K₂CdCl₂Br₂ [I4/mmm]
functional: PET-OMat-S (machine-learned potential)
bulk modulus K: 18 GPa

Mg₉InSi₂ [P4/mmm]
functional: DFT-HSE06
DOS near EF (about ±0.4 eV): 0.309 states/eV per atom

film of AlInN₂(100) [wurtzite (11-20)] on AlAs(110)
functional: r2SCAN+rVV10
work of interfacial separation: 1.57 J/m²
d_min (film–substrate): 1.86 Å
interface dipole potential: -0.722 eV

PbClI [P4/nmm], (100) surface, 14.2 Å film
functional: r2SCAN+rVV10
computed minimum direct band gap: 3.154 eV

Cu₃AsS₄ [Pmn2₁], manganese on the copper site, Wyckoff site 4b, x = 0.25, y = 0.33, z = 0.5
functional: r2SCAN with HSE06 band edges
remark: further charges may be stable
number of unpaired electrons (q = 0): 2

cadmium thiochromite thiospinel
functional: revPBE+D3
remark: D3 may have made this false
spin moment of chromium: 2.69 Bohr magnetons
lab value: ordered moment 3 μB (normal cubic spinel, single crystal, for Cr, 2 K, SQUID magnetometry)

PdAu₂Zn [I-4m2]
functional: BEEF-vdW
basal-plane resistivity scaling figure of merit (ρ0λ): 14.43 10⁻¹⁶ Ω m²
bulk resistivity × MFP, c direction: 7.849 10⁻¹⁶ Ω m²

hexagonal gallium mononitride, complex of sulfur on the nitrogen site and calcium on the gallium site
functional: DFT-HSE06
(+/0) CTL above the VBM: 0.28 eV
(+/0) CTL below the CBM: 2.92 eV